Simulation summary

compound; space group; case; theory; remark; result; expt.
YSiB; P-6m2, No. 187; -; r2SCAN meta-GGA; -; volume 15.1 Å³/atom; -
C15H15NO6S; P-1, No. 2; -; r²SCAN+rVV10; -; "electrons per atom (filled shells, C 2p) 2.7; band centre from the valence band top (filled shells, C 2p) -4.52 eV; electrons per atom (filled shells, H 1s) 0.7; band centre from the valence band top (filled shells, H 1s) -4.95 eV; electrons per atom (filled shells, O 2p) 4.6; band centre from the valence band top (filled shells, O 2p) -3.67 eV"; -
Hf3Ru4Zn; P4/mmm, No. 123; -; r2SCAN meta-GGA; -; "electrons per atom (filled shells, Hf 5d) 2.9; band centre from the Fermi level (filled shells, Hf 5d) -2.58 eV; electrons per atom (filled shells, Ru 4d) 7.5; band centre from the Fermi level (filled shells, Ru 4d) -2.17 eV; electrons per atom (filled shells, Zn 3d) 9.9; band centre from the Fermi level (filled shells, Zn 3d) -6.80 eV"; -
ordered Zr0.75Ti0.25O2; Ia-3, No. 206; -; HSE06 hybrid DFT; -; computed band gap 4.47 eV; -
Zr3Pt4As4; P-43m, No. 215; -; r2SCAN meta-GGA; -; "density 9.81 g/cm³; energy above competing phases 135 meV/atom; cohesive energy 5.56 eV/atom"; -
marcasite iron ditelluride; -; missing Te atom, growth conditions most conducive to defect formation; r²SCAN with HSE06 band edges; further charges may be stable; formation energy with Fermi level in mid gap 2.52 eV; -
C16H14O4S2; P-1; -; r²SCAN+rVV10; -; "energy above hull 192 meV/atom; cohesive energy 5.04 eV/atom; density 1.53 g/cm³"; -
Li2MnSnCl6; R3; -; r²SCAN+U; -; sizes of spin moments (with spin-orbit coupling, Mn) 4.51 μB; -
Ca2ThSi8O20; I422, No. 97; Th on the Ca site; HSE06 hybrid DFT; further charges may be stable; "transition level above valence band (+2/+1) 5.52 eV; transition level below conduction band (+2/+1) 1.27 eV; transition level above valence band (+1/0) 6.73 eV; transition level below conduction band (+1/0) 0.06 eV"; -
ErPdCu4; F-43m; -; r2SCAN meta-GGA; -; "shear modulus 47.6 GPa; Young's modulus 128 GPa; Poisson ratio 0.35; density 10.4 g/cm³; hydrostatic bulk modulus 138 GPa; universal anisotropy index 0.00"; -
SrTi2O5; Cmcm; electrons; r²SCAN + SOC; -; "highest power factor over relaxation time (300 K) 11 ×10¹⁰ W/(m K² s); highest power factor over relaxation time (600 K) 19 ×10¹⁰ W/(m K² s); highest power factor over relaxation time (900 K) 25 ×10¹⁰ W/(m K² s)"; -
CrW2O6; P3; -; r²SCAN+U; -; "electron density of states mass 5.8 m_e; effective density of conduction states at 300 K 3.5e+20 per cm³; distance to the next conduction band of its spin 0.05 eV; distance to the conduction bottom of the other spin 0.79 eV; hole mass 3.3 m_e; hole density of states mass 4.5 m_e"; -
CoF2 (cobalt difluoride); P42/mnm, No. 136; -; vdW-DF3-opt2; -; energy of formation -1.79 eV/atom; formation enthalpy -671.5 kJ/mol (tetragonal, 298 K)
BaCdSbH; P4/nmm; -; HSE06 hybrid DFT; -; computed band gap 0.37 eV; -
C19H17ClO2; P-1, No. 2; -; r²SCAN+rVV10; -; "mean Bader charge (C) 0.09 e; mean Bader charge (H) 0.05 e; mean Bader charge (O) -1.19 e; mean Bader charge (Cl) -0.28 e"; -
Ca3PuTi4O12; Pm, No. 6; -; r²SCAN+U; -; net moment 0.30 μB/atom; -
Sc4TiVCo6; C2/m, No. 12; -; r2SCAN meta-GGA; doubtful; "density of states within about 0.4 eV of the Fermi level 0.427 states/eV per atom; spin polarisation near the Fermi level 48.43 %; largest spin moment on one atom 1.316 μB"; -
FeNb4Te4; Pbam, No. 55; -; HSE06 hybrid DFT; -; computed band gap 0.00 eV; -
β-AuCd; -; -; r²SCAN, harmonic; -; "highest phonon at Γ without the LO shift by r2SCAN 113 cm⁻¹; most imaginary phonon (negative, or 0 if there is none) by r2SCAN -23 cm⁻¹; lowest optical phonon at Γ (negative if imaginary) by r2SCAN 113 cm⁻¹; top of the phonon spectrum by r2SCAN 143 cm⁻¹; lowest phonon among the waves that double the cell (negative if imaginary) by r2SCAN -23 cm⁻¹"; -
C5H9Al3FN2O12P3; P-1, No. 2; -; r²SCAN + SOC; -; "valence spin splitting 0.00 meV; valence spin splitting coefficient α 0.00 eV Å; conduction spin splitting 0.00 meV; conduction spin splitting coefficient α 0.00 eV Å"; -
Zn4ScAlO7; P63/mmc; -; r2SCAN meta-GGA; -; energy of formation -2.40 eV/atom; -
CsSb2; C2/m, No. 12; -; r²SCAN + SOC; -; "valence spin splitting 0.00 meV; valence spin splitting coefficient α 0.00 eV Å; conduction spin splitting 0.00 meV; conduction spin splitting coefficient α 0.00 eV Å"; -
HoCo4B; P6/mmm, No. 191; -; r2SCAN meta-GGA; -; "elastic constant (C11) 262 GPa; elastic constant (C12) 119 GPa; elastic constant (C13) 114 GPa; elastic constant (C33) 326 GPa; elastic constant (C44) 76.0 GPa"; -
NiS; P63/m; -; r2SCAN meta-GGA; -; "field gradient Vzz (Ni) 5.33 ×10²¹ V/m²; field gradient's asymmetry (Ni) 0.37; quadrupole coupling size (Ni) 20.9 MHz; highest NQR line (Ni) 10.7 MHz; field gradient Vzz (S) 2.74 ×10²¹ V/m²; field gradient's asymmetry (S) 0.92"; -
GaF3 (gallium trifluoride); Cmcm, No. 63; -; r2SCAN meta-GGA; -; volume 13.5 Å³/atom; GaF3 (R-3c): volume 11.77 Å³/atom (293 K, diffraction)
orthorhombic bismuth metasilicate; Cmc21, No. 36; -; HSE06 hybrid DFT; -; "electronic permittivity 4.37; refractive index 2.09; birefringence 0.134; reflectance below the gap 0.125; electronic polarisability 14.1 Å³ per formula unit"; -
Ta4Rh5Sb5(110) surface; I-4, No. 82; a half layer of Sb termination above Rh, from the bulk band edges; r2SCAN meta-GGA; -; surface ionization energy 4.81 eV; -
Li3N2; Immm; -; r2SCAN meta-GGA; -; contrast of the reflectance between polarisations at 532 nm 87 points; -
NiTe2 (0001)/Li2Te (111) stack; -; -; r²SCAN+rVV10; this method failed a lab check: work of separation; work of separation 0.34 J/m²; -
SrHfO3 (strontium hafnium oxide); Cmcm, No. 63; -; DFT (PBEsol); -; computed smallest direct gap 3.513 eV; SrHfO3 (Pnma): band gap 6.1 eV (film, spectroscopic ellipsometry)
LaAu2Ag2(101) surface; I4/mmm, No. 139; 11.5 Å thick film; SevenNet-0 (machine-learned potential); -; surface energy 0.83 J/m2; -
ordered BaSe0.8S0.2; Immm, No. 71; missing S atom, growth conditions most conducive to defect formation; r²SCAN+rVV10 with HSE06 band edges; further charges may be stable; formation energy with Fermi level in mid gap -1.22 eV; -